DFT results

## KZnBP2O8 (space group C2/c)
r2SCAN results
energy above hull: 0.0 meV/atom
cohesive energy: 5.33 eV/atom
density: 2.99 g/cm³
expt.: KZnBP2O8 (monoclinic): density 2.991 g/cm³ (single crystal, calculated from X-ray cell)

## YSeO3F (space group P21/m), +0.75% strain applied along the [100] axis
r2SCAN+D3(BJ)-ATM results
remark: without LO-TO splitting
top optical phonon: 867 cm-1

## BiTeO4 (space group C2), free holes
HSE06 + SOC results
highest power factor over relaxation time (300 K): 14 ×10¹⁰ W/(m K² s)
highest power factor over relaxation time (600 K): 20 ×10¹⁰ W/(m K² s)
highest power factor over relaxation time (900 K): 23 ×10¹⁰ W/(m K² s)

## barium mercury selenide BaHgSe2 (space group Pmc21), point defect Cd(Hg) (3-fold site), with 25% cadmium
HSE06 results
calculated widest gap near the Fermi level: 1.696 eV
calculated gap between filled and empty levels: 1.696 eV
expt.: undoped BaHgSe2 (Pmc21): band gap 1.56 eV (optical diffuse reflectance spectroscopy)